Calculated properties

## Rb2FeO3 (C2/c, no. 15), pH: 14
a Pourbaix diagram (r2SCAN+U, with tabulated energies of ions and oxides) results
ΔG_pbx (pH 14, 1.23 V): 0.42 eV/atom
proportion of atoms other than O and H forming aqueous or gaseous species at 1.23 V and pH 14: 67 %
Pilling–Bedworth ratio for the O-containing solids formed at pH 14 and 1.23 V: 0.2